First-principles data

DFT (PBEsol) gives AlB2-type scandium diboride (ScB2) (P6/mmm) (pressure: 10 GPa) a lowest ω_opt(Γ) (< 0 if imaginary) of 455.7 cm⁻¹, a directionally averaged linear coefficient of thermal expansion (CTE) at 300 K of 4.513 ×10⁻⁶ K⁻¹, a linear thermal expansivity normal to the c-axis at 300 K of 3.323 ×10⁻⁶ K⁻¹, a linear thermal expansion coefficient parallel to the c axis at 300 K of 6.893 ×10⁻⁶ K⁻¹, a Grüneisen γ(300 K) of 1.172 and a C_p(300 K) of 46.74 J/(mol K). Experiment gives ScB2 (AlB2 type, P6/mmm) at ambient pressure a linear thermal expansion coefficient of 7.6 10⁻⁶/K (along c, 293 to 873 K, X-ray diffraction). Experiment gives ScB2 (P6/mmm) at ambient pressure a linear thermal expansion coefficient of 7.1 10⁻⁶/K (293 to 873 K, average over directions).

DFT (PBE) gives B1 cesium fluoride (CsF) a directionally averaged linear coefficient of thermal expansion (CTE) at 300 K of 43.39 ×10⁻⁶ K⁻¹, a Grüneisen γ(300 K) of 1.918, a C_p(300 K) of 52.50 J/(mol K) and a third-law entropy at 298.15 K of 97.12 J/(mol K). Experimentally, it has a linear thermal expansion coefficient of 32 10⁻⁶/K (298 K), a Grüneisen parameter of 1.49 (NaCl structure, 298 K, thermal expansion data), a heat capacity of 51.98 J/(mol K) (298.15 K) and a standard entropy of 92.8 J/(mol K) (298.15 K, evaluated compilation).

a learned potential, harmonic, on a structure that the potential relaxed and DFT didn't predicts that K₃Au₄ (R-3m) has an upper edge divided by lower edge of the lowest-frequency gap in the phonon spectrum computed with a machine-learning force field (1 without a gap) of 1, a MLIP zero-point energy E_ZPE of 17.3 meV per atom and a vibrational entropy at 298 K from a machine-learning potential of 337.4 J/(mol K).

harmonic phonons (r2SCAN+U, with PBE+U's Born charges) gives MgCrF₆ (R-3) a mean phonon wavenumber at the r²SCAN+U level of 326 cm⁻¹, a highest r2SCAN+U phonon frequency of 729 cm⁻¹, a r2SCAN+U ZPE of 60.6 meV per atom and a harmonic isochoric heat capacity at 298 K from r2SCAN with a Hubbard U correction of 159.2 J/(mol K).

DFT (PBEsol) predicts that Ca₃PbSe₄ (Pm-3m) has a directionally averaged linear coefficient of thermal expansion (CTE) at 300 K of 14.82 ×10⁻⁶ K⁻¹, a Grüneisen γ(300 K) of 1.562, a C_p(300 K) of 196.40 J/(mol K), a third-law entropy at 298.15 K of 311.84 J/(mol K) and an optical anisotropy Δn (n_e − n_o) of 0.000.

PBEsol+DMFT at 600 K predicts that LiNi₂O₄ spinel (double counting: following, kelvin: 600) has a proportion of states on the magnetic ions at the poorer edge of the DMFT band gap, defined as 0 if the gap is absent or set by a broad band of 0.0 % and an electronic heat capacity coefficient by DMFT of 35.0 mJ/(mol K²).

DFT (PBEsol) gives layered alpha-lithium metaaluminate (LiAlO2) a C_p(300 K) of 69.40 J/(mol K), a third-law entropy at 298.15 K of 46.20 J/(mol K), a zero-frequency electronic refractive index (directional average) of 1.764 and an optical anisotropy Δn (n_e − n_o) of -0.053. When it is measured, the heat capacity is 67.83 J/(mol K) (α, 298.15 K). When LiAlO2 (phase not stated) is measured, the standard entropy is 53.3 J/(mol K) (298 K) and the refractive index is 1.6038 (at 589 nm, least principal value).

r2SCAN, quasi-harmonic to first order, at constant pressure gives TiVRe₂ (Fm-3m) a C_P (r²SCAN, T = 300 K) of 92.8 J/(mol K).

r2SCAN+rVV10, harmonic predicts that Pd₃W₄S₁₄ (P312) has an upper bound over lower bound of the lowest forbidden phonon frequency range (DFT-r2SCAN, 1 if there is none) of 1.11, a DFT-r2SCAN zero point energy of 49.4 meV per atom and a r2SCAN vibrational entropy at 298 K of 500 J/(mol K).

PET-MAD, quasi-harmonic to first order, at constant pressure (on a structure that the potential relaxed and DFT didn't) gives LaIrP (I4₁md) a molar heat capacity C_p at 300 K using a machine-learning force field of 72.3 J/(mol K).

PET-OMAD-S (machine-learned potential) predicts that BeZnSeTe (R3m) has a third-law entropy at 298.15 K of 124.64 J/(mol K).

DFT (PBEsol) predicts that Ga2PSb (P-4m2) has a lowest ω_opt(Γ) (< 0 if imaginary) of 67.96 cm⁻¹, a directionally averaged linear coefficient of thermal expansion (CTE) at 300 K of 5.986 ×10⁻⁶ K⁻¹, a linear thermal expansivity normal to the c-axis at 300 K of 6.297 ×10⁻⁶ K⁻¹, a linear thermal expansion coefficient parallel to the c axis at 300 K of 5.363 ×10⁻⁶ K⁻¹, a Grüneisen γ(300 K) of 0.735 and a C_p(300 K) of 92.36 J/(mol K).